Calculated properties

Within r²SCAN, Ca3 Ge5 O14 Zn1 [P321] is found to have an rms vibrational amplitude of calcium along a single axis at T = 298 K of 0.096 angstrom, an rms vibrational amplitude of zinc along a single axis at T = 298 K of 0.088 angstrom, an rms vibrational amplitude of germanium along a single axis at T = 298 K of 0.080 angstrom and an rms vibrational amplitude of oxygen along a single axis at T = 298 K of 0.103 angstrom.
Within r²SCAN, the niobium carbide NbC6 [P6/mmm] (remark: the magnetic order is undecided) is found to have a maximum local magnetic moment of 0.58 μB, a spontaneous magnetization of 0.16 T, a Fermi-level spin polarization magnitude of 29 % and a magnetic energy difference ΔE = E_other − EFM (lowest-energy other order) of 4 meV per magnetic atom.
Within r²SCAN, amorphous Si92Y8 oxide (remark: a learned potential made the glass) is found to have a static relative permittivity of 4.569.
P on the Si site in Li1 N3 Si2 [Cmc2_1] (at the chemical potential limit most favorable to the defect) was studied in r2SCAN with HSE06 band edges (remark: further charges may be stable), where its energy of formation for net charge +1 with the electron chemical potential at the VBM equals -2.13 eV, its energy of formation for net charge 0 with the electron chemical potential at the VBM equals 3.11 eV, its energy of formation for net charge -1 with the electron chemical potential at the VBM equals 7.27 eV, its energy of formation for net charge -2 with the electron chemical potential at the VBM equals 12.89 eV and its energy of formation for net charge -3 with the electron chemical potential at the VBM equals 18.43 eV.
the Mg-Rh-Ir compound MgRhIr2 [Imm2] was studied in r²SCAN, where its EPC constant λ equals 0.27, its proportion of the total e-ph coupling strength λ carried by the three lowest-lying branches equals 38 %, its superconducting transition temperature equals 0.00 K, its anisotropic superconducting transition temperature equals 0.00 K, its electronic heat capacity coefficient renormalised by electron-phonon coupling equals 5.7 mJ/(K² mol of formula units) and its total DOS at the Fermi level (both spins) equals 0.48 per eV per atom.
Ca2Ir4PtB4 [Fmmm] was studied in r²SCAN, where its electric field gradient (EFG) Vzz at calcium nuclei equals -2.98 ×10²¹ V/m², its Ca quadrupolar asymmetry parameter ηQ equals 0.72, its magnitude of the Ca quadrupole coupling constant equals 2.94 MHz, its position of the highest-frequency peak in the calcium NQR spectrum equals 0.596 MHz, its electric field gradient (EFG) Vzz at boron nuclei equals 0.84 ×10²¹ V/m² and its B quadrupolar asymmetry parameter ηQ equals 0.42.
the lanthanum yttrium bismuth oxide LaYBiO2 [I4mm] was studied in r²SCAN, where its lightness (L*) equals 50, its CIELAB red-green coordinate a* equals 37, its CIELAB b* equals 2 and its C* (CIELAB color) equals 37.
Within r²SCAN, Au2Zn [Immm] is found to have a reflectance at 450 nm of 63 %, a reflectance at 550 nm of 78 %, a reflectance at 633 nm of 82 % and a reflectance at 650 nm of 83 %.
Within r2SCAN+rVV10, C5H11NNiO7S [P2_1] is found to have an elastic constant C44 of 20.2 GPa, an elastic constant C55 of 5.9 GPa, an elastic constant C66 of 11.9 GPa, an elastic constant C15 of -2.1 GPa, an elastic constant C25 of -0.9 GPa and an elastic constant C35 of -2.3 GPa.
BaPdIn2 [Cmcm] was studied in HSE, where its calculated band gap equals 0.00 eV.
Within r2SCAN shifted to the HSE06 gap, B5 Ca1 La1 O10 [P2_1/c] is found to have a static index of refraction (electronic only) of 1.69, a high-frequency relative permittivity of 2.85, a refractive index at 589 nm of 1.70, a static electronic birefringence of 0.020, a birefringence at 589 nm of 0.020 and an Abbe value of 85.
A native Sb interstitial in indium aluminum antimonide InAlSb2 [R3m] was studied in r2SCAN+rVV10 with HSE06 band edges, where its no-phonon line energy for electron trapping by the defect in charge state 0 equals 0.60 eV, its lattice reorganization energy λ (e⁻ capture, initial q = 0) equals 0.12 eV, its mean phonon energy ħω for electron capture at q = 0 equals 23 meV, its lower bound on the Huang–Rhys factor S for electron capture in charge state 0 equals 5.1, its classical NMP barrier (e⁻ capture, initial charge state 0) equals 0.48 eV and its luminescence band maximum for radiative capture of an electron by the defect with charge 0 equals 0.48 eV.
Within r2SCAN+rVV10, LaI2 [I4/mmm] is found to have a ρλ along the worst axis of 495 ×10⁻¹⁶ Ω m².
Li10 O10 Pb1 Si2 [C2/m] was studied in r²SCAN, where its band gap pressure coefficient equals -5.0 meV/GPa, its calculated ∂Eg/∂(ln V) equals 0.38 eV, its calculated volume deformation potential of the minimum direct band gap equals 0.38 eV and its bulk modulus B equals 76.2 GPa.
Al2 Ge1 Se6 Zn1 [P2] was studied in r2SCAN+rVV10, where its theoretical density equals 4.51 g cm⁻³, its energy above the lowest-energy combination of other phases equals 9 meV/atom and its cohesive energy equals 3.71 eV atom⁻¹.
the barium zinc oxide BaZnO2 [Cmcm] (biaxially strained by -1.5% in the (001) plane) was studied in WC, where its cell volume per atom equals 15.0 A^3/atom. Experimentally, unstrained BaZnO2 (P3121) has a volume of 17.00 Å³/atom (diffraction).
Within r2SCAN+rVV10, Al1 Ga1 Mg1 Se2 Te2 [P1] (600 K) is found to have a 50% thermal conductivity accumulation frequency at 100 nm grain size of 42 cm⁻¹ and a 90% thermal conductivity accumulation frequency at 100 nm grain size of 87 cm⁻¹.
the radium lutetium iron oxide RaLuFe4O7 [P1] was studied in HSE, where its largest sphere-integrated Fe moment magnitude equals 3.77 μB and its largest sphere-integrated O moment magnitude equals 0.21 μB.
La6BiAs2S3 [C2/m] was studied in r2SCAN+rVV10, where its ρλ along the worst axis equals 30.9 ×10⁻¹⁶ Ω m².
Cl6 Cs3 I2 U1 [C2/m] was studied in r2SCAN+U, where its hole effective mass along the b axis equals 4.4 m_0, its c-axis hole mass mh,c equals 5.6 m_0 and its effective mass of holes in the a direction equals 33 m_0.
the Tc-Mn-Os compound TcMn6Os [P-6m2] was studied in GGA-PBEsol, where its formation energy per atom equals 0.03 eV atom⁻¹.
Within r²SCAN, the Fe-Pd compound FePd3 [R-3m] is found to have a magnetic moment per atom of 1.10 μ_B/atom. Experimentally, FePd3 (Cu3Au type, Pm-3m) has a saturation moment per atom of 1.09 μB (0 K, ordered state).
Within r2SCAN+U+rVV10, HoCoFeCl7 [C2] (remark: 4f levels left out) is found to have a calculated min. direct gap of 2.70 eV.
the V-W compound V7W [R-3m] (double counting: fixed, bands: pbesol, kelvin: 600) was studied in PBEsol+DMFT at 600 K with a fixed double counting, paramagnetic, where its Eg (DMFT, paramagnetic) equals 0.0 eV, its m*/m_band (DMFT) equals 1.28, its electronic specific heat coefficient γ per formula unit from dynamical mean-field theory equals 38.9 mJ/(mol K²), its largest long-lived local moment along one axis in paramagnetic DMFT equals 0.31 μB and its largest instantaneous local magnetic moment along one axis from DMFT equals 1.90 μB.